First-principles data

With PBEsol+DMFT at 600 K with a fixed double counting, paramagnetic, we obtain for C49 titanium disilicide in Cmcm, no. 63 a gap in the paramagnetic DMFT spectral function of 0.0 eV, an effective mass enhancement from dynamical mean-field theory of 1.12, an electronic specific heat coefficient γ per formula unit from dynamical mean-field theory of 1.9 mJ/(mol K²), a maximum root-mean-square z component of the instantaneous local moment in DMFT of 1.64 μ_B and a maximum persistent local moment μ_loc (one Cartesian component, paramagnetic DMFT) of 0.06 μ_B. As measured, it has a band gap of 0 eV (C49, metallic, no gap). As measured, TiSi2 (Fddd) has a Sommerfeld coefficient of 3.36 mJ/(mol K²) (from 1.6 to 22 K, from the heat capacity, on a single crystal).

With PBEsol+DMFT at 600 K with a fixed double counting, paramagnetic, we obtain for Hf2Rh in Fd-3m a gap in the paramagnetic DMFT spectral function of 0.0 eV, an effective mass enhancement from dynamical mean-field theory of 1.01, an electronic specific heat coefficient γ per formula unit from dynamical mean-field theory of 6.7 mJ/(mol K²), a maximum root-mean-square z component of the instantaneous local moment in DMFT of 1.24 μ_B and a maximum persistent local moment μ_loc (one Cartesian component, paramagnetic DMFT) of 0.02 μ_B. In experiments on it, the band gap is 0 eV (Ti2Ni type, a metal, no gap) and the Sommerfeld coefficient is 8.37 mJ/(mol K²) (Ti2Ni type, annealed 2 h at 1300 °C, low-temperature specific heat).

With PBEsol+DMFT at 600 K with a fixed double counting, paramagnetic, we obtain for Ga4 Mn1 in Im-3m, no. 229 a gap in the paramagnetic DMFT spectral function of 0.0 eV, an effective mass enhancement from dynamical mean-field theory of 1.76, an electronic specific heat coefficient γ per formula unit from dynamical mean-field theory of 19.6 mJ/(mol K²), a DMFT instantaneous local magnetic moment of 2.019 μ_B and a local magnetic moment at long times in dynamical mean-field theory of 0.70 μ_B. As measured, it has a band gap of 0 eV (a metal, no gap) and a Sommerfeld coefficient of 9.15 mJ/(mol K²) (at low temperatures, by relaxation calorimetry, on several crystals glued together).

With PBEsol+DMFT at 600 K with a fixed double counting, paramagnetic, we obtain for lithium iron arsenide in P4/nmm, no. 129 (double counting: fixed, kelvin: 600) a gap in the paramagnetic DMFT spectral function of 0.0 eV, an effective mass enhancement from dynamical mean-field theory of 2.90, an electronic specific heat coefficient γ per formula unit from dynamical mean-field theory of 13.5 mJ/(mol K²), a local magnetic moment at long times in dynamical mean-field theory of 1.30 μ_B and a DMFT instantaneous local magnetic moment of 2.15 μ_B. In the lab, LiFeAs (P4/nmm) shows a Sommerfeld coefficient of 9.99 mJ/(mol K²) (above the critical temperature, by relaxation calorimetry, on a single crystal).

With r2SCAN+DMFT at 600 K with a fixed double counting, paramagnetic, we obtain for spinel LiTi2O4 (double counting: fixed, bands: r2scan, kelvin: 600) a gap in the paramagnetic DMFT spectral function of 0.0 eV, an effective mass enhancement from dynamical mean-field theory of 1.41, an electronic specific heat coefficient γ per formula unit from dynamical mean-field theory of 11.7 mJ/(mol K²), a maximum persistent local moment μ_loc (one Cartesian component, paramagnetic DMFT) of 0.18 μ_B and a maximum root-mean-square z component of the instantaneous local moment in DMFT of 1.26 μ_B. In the lab, LiTi2O4 (Fd-3m) shows a Sommerfeld coefficient of 19.18 mJ/(mol K²) (from 8 to 20 K, from the heat capacity, on a polycrystal).

With PBEsol+DMFT at 600 K with a fixed double counting, paramagnetic, we obtain for chromium germanium carbide MAX phase (double counting: fixed, bands: pbesol, kelvin: 600) a gap in the paramagnetic DMFT spectral function of 0.0 eV, an effective mass enhancement from dynamical mean-field theory of 1.80, an electronic specific heat coefficient γ per formula unit from dynamical mean-field theory of 17.5 mJ/(mol K²), a maximum persistent local moment μ_loc (one Cartesian component, paramagnetic DMFT) of 0.80 μ_B and a maximum root-mean-square z component of the instantaneous local moment in DMFT of 2.11 μ_B. When Cr2GeC (Cr2AlC type, P63/mmc) is measured, the band gap is 0 eV (a metal, no gap) and the Sommerfeld coefficient is 25 mJ/(mol K²) (specific heat).

Calculations on body-centered cubic molybdenum with PBEsol+DMFT at 600 K with a fixed double counting, paramagnetic yield a gap in the paramagnetic DMFT spectral function of 0.0 eV, an effective mass enhancement from dynamical mean-field theory of 1.10, an electronic specific heat coefficient γ per formula unit from dynamical mean-field theory of 1.5 mJ/(mol K²), a DMFT instantaneous local magnetic moment of 1.746 μ_B and a local magnetic moment at long times in dynamical mean-field theory of 0.05 μ_B. In the lab, it shows a band gap of 0 eV (a metal, no gap) and a Sommerfeld coefficient of 1.83 mJ/(mol K²) (natural isotopic composition).

Calculations on CuAl2-type dichromium boride (double counting: fixed, bands: r2scan, kelvin: 600) with r2SCAN+DMFT at 600 K with a fixed double counting, paramagnetic yield a gap in the paramagnetic DMFT spectral function of 0.0 eV, an effective mass enhancement from dynamical mean-field theory of 1.23, an electronic specific heat coefficient γ per formula unit from dynamical mean-field theory of 6.3 mJ/(mol K²), a maximum persistent local moment μ_loc (one Cartesian component, paramagnetic DMFT) of 0.15 μ_B and a maximum root-mean-square z component of the instantaneous local moment in DMFT of 1.88 μ_B. In the lab, Cr2B (Fddd) shows a Sommerfeld coefficient of 11.1 mJ/(mol K²) (from 2 to 10 K, from the heat capacity, on a polycrystal). In the lab, Cr2B (tetragonal, I4/mcm) shows a band gap of 0 eV (metallic, no gap).

Calculations on niobium tin carbide MAX phase with r2SCAN+DMFT at 600 K with a fixed double counting, paramagnetic yield a gap in the paramagnetic DMFT spectral function of 0.0 eV, an effective mass enhancement from dynamical mean-field theory of 1.07, an electronic specific heat coefficient γ per formula unit from dynamical mean-field theory of 3.8 mJ/(mol K²), a DMFT instantaneous local magnetic moment of 1.679 μ_B and a local magnetic moment at long times in dynamical mean-field theory of 0.03 μ_B. Experimentally, Nb2SnC (P63/mmc) has a band gap of 0 eV (a metal, no gap) and a Sommerfeld coefficient of 3.148 mJ/(mol K²) (MAX phase, low-temperature heat capacity).

With PBEsol+DMFT at 600 K with a fixed double counting, paramagnetic, we obtain for cobalt monoboride in Pnma, no. 62 (double counting: fixed, bands: pbesol, kelvin: 600) a gap in the paramagnetic DMFT spectral function of 0.0 eV, an effective mass enhancement from dynamical mean-field theory of 1.32, an electronic specific heat coefficient γ per formula unit from dynamical mean-field theory of 0.6 mJ/(mol K²), a maximum persistent local moment μ_loc (one Cartesian component, paramagnetic DMFT) of 0.03 μ_B and a maximum root-mean-square z component of the instantaneous local moment in DMFT of 1.41 μ_B. In the lab, CoB (Pnma) shows a band gap of 0 eV (a metal, no gap) and a Sommerfeld coefficient of 0.66 mJ/(mol K²).

With PBEsol+DMFT at 600 K with a fixed double counting, paramagnetic, we obtain for delta-niobium nitride a gap in the paramagnetic DMFT spectral function of 0.0 eV, an effective mass enhancement from dynamical mean-field theory of 1.12, an electronic specific heat coefficient γ per formula unit from dynamical mean-field theory of 2.4 mJ/(mol K²), a maximum root-mean-square z component of the instantaneous local moment in DMFT of 1.60 μ_B and a maximum persistent local moment μ_loc (one Cartesian component, paramagnetic DMFT) of 0.09 μ_B. In the lab, NbN (Fm-3m) shows a band gap of 0 eV (δ, cubic, a metal, no gap). In the lab, NbN (phase not stated) shows a Sommerfeld coefficient of 2.6 mJ/(mol K²) (low-temperature specific heat).

Calculations on Ni3Ga in Pm-3m (double counting: fixed, bands: pbesol, kelvin: 600) with PBEsol+DMFT at 600 K with a fixed double counting, paramagnetic yield a gap in the paramagnetic DMFT spectral function of 0.0 eV, an effective mass enhancement from dynamical mean-field theory of 1.68, an electronic specific heat coefficient γ per formula unit from dynamical mean-field theory of 22.6 mJ/(mol K²), a maximum persistent local moment μ_loc (one Cartesian component, paramagnetic DMFT) of 0.16 μ_B and a maximum root-mean-square z component of the instantaneous local moment in DMFT of 1.01 μ_B. Experimentally, Ni3Ga (Cu3Au type, Pm-3m) has a band gap of 0 eV (a metal, no gap) and a Sommerfeld coefficient of 24 mJ/(mol K²).

With r2SCAN+DMFT at 600 K with a fixed double counting, paramagnetic, we obtain for ThCr2Si2-type BaPd2As2 in I4/mmm, no. 139 a gap in the paramagnetic DMFT spectral function of 0.0 eV, an effective mass enhancement from dynamical mean-field theory of 1.03, an electronic specific heat coefficient γ per formula unit from dynamical mean-field theory of 5.1 mJ/(mol K²), a maximum root-mean-square z component of the instantaneous local moment in DMFT of 0.70 μ_B and a maximum persistent local moment μ_loc (one Cartesian component, paramagnetic DMFT) of 0.02 μ_B. Experimentally, BaPd2As2 (I4/mmm) has a band gap of 0 eV (a metal, no gap) and a Sommerfeld coefficient of 6.1 mJ/(mol K²) (by heat capacity, on single crystals).

Calculations on La1 Ni2 P2 in I4/mmm, no. 139 (double counting: fixed, kelvin: 600) with PBEsol+DMFT at 600 K with a fixed double counting, paramagnetic yield a gap in the paramagnetic DMFT spectral function of 0.0 eV, an effective mass enhancement from dynamical mean-field theory of 1.20, an electronic specific heat coefficient γ per formula unit from dynamical mean-field theory of 4.8 mJ/(mol K²), a maximum persistent local moment μ_loc (one Cartesian component, paramagnetic DMFT) of 0.00 μ_B and a maximum root-mean-square z component of the instantaneous local moment in DMFT of 0.98 μ_B. As measured, La1 Ni2 P2 (I4/mmm) has a band gap of 0 eV (metallic, no gap). As measured, La1 Ni2 P2 (I4/mmm) has a Sommerfeld coefficient of 7.4 mJ/(mol K²) (at low temperatures, from the heat capacity, on a polycrystal).